[HSE06 hybrid DFT] sodium orthogermanate (Na4GeO4) [P-1]: computed band gap = 4.66 eV
[r2SCAN + spin-orbit coupling] Bi2Ge2O7 [C2/m], n-type conduction: Seebeck coefficient at 600 K and a carrier concentration of 1e+18 cm⁻³ = -517 μV K⁻¹, Seebeck coefficient at 600 K and a carrier concentration of 1e+19 cm⁻³ = -321 μV K⁻¹, Seebeck coefficient at 600 K and a carrier concentration of 1e+20 cm⁻³ = -143 μV K⁻¹, Seebeck coefficient at 600 K and a carrier concentration of 1e+21 cm⁻³ = -42 μV K⁻¹
[HSE06 hybrid DFT] PbSb2Po4 [R-3m]: computed E_g (with SOC) = 0.00 eV
[r2SCAN+U and HSE06] MnV(PO4)2F2 [P-1]: maximum polar-mode LO frequency ω_LO = 1219 cm^-1
[r2SCAN+rVV10] Ca4SbAs2 [I-42d]: orbital-resolved DOS at E_F for Ca 3d (eV⁻¹ per Ca atom) = 0.28, orbital-resolved DOS at E_F for Sb 5s (eV⁻¹ per Sb atom) = 0.007, orbital-resolved DOS at E_F for Sb 5p (eV⁻¹ per Sb atom) = 1.50, orbital-resolved DOS at E_F for As 4s (eV⁻¹ per As atom) = 0.006, orbital-resolved DOS at E_F for As 4p (eV⁻¹ per As atom) = 1.07
[r2SCAN+U and HSE06] Na2NiGaF7 [Imma]: vibrational frequency with the highest IR intensity = 528 cm^-1, integrated molar absorption coefficient of the strongest IR band = 340 km/mol, sum of IR intensities = 2197 km/mol, maximum polar-mode LO frequency ω_LO = 610 cm^-1
[DFT (PBEsol)] Mg2YPd4Zn [R-3m], neutral v_Zn defect, 32-atom cell, from the pure elements: defect formation enthalpy ΔH_f = 2.10 eV
[r2SCAN+rVV10] Be3SnTe4 [Pm]: formation energy = -0.31 eV/atom
[r2SCAN meta-GGA] Li4SrP2 [R-3m]: Li–P nearest-neighbor distance = 2.48 Å, Sr–P nearest-neighbor distance = 3.22 Å
[r2SCAN+rVV10] (NH4)2S2O8 [P21/c]: average volume per atom = 9.0 A^3/atom; vs lab value: volume 9.40 Å³/atom (118 K, diffraction)
[RPA+ on HSE06's orbitals] In2O3, Ge migration by the interstitial mechanism, bixbyite, charge +2 (remark: this method missed its lab check): E_m (3D) = 0.85 eV
[r2SCAN meta-GGA] La3Ni2Cu9 [Immm] (remark: metallic, and in good metals electrons carry most of the heat): Pugh's ductility index (B/G) = 2.91, longitudinal speed of sound = 4.10 km s⁻¹, shear-wave speed c_s = 1.99 km s⁻¹, v_m = 2.24 km s⁻¹, Θ_D = 262 K, minimum lattice thermal conductivity = 0.69 W/m-K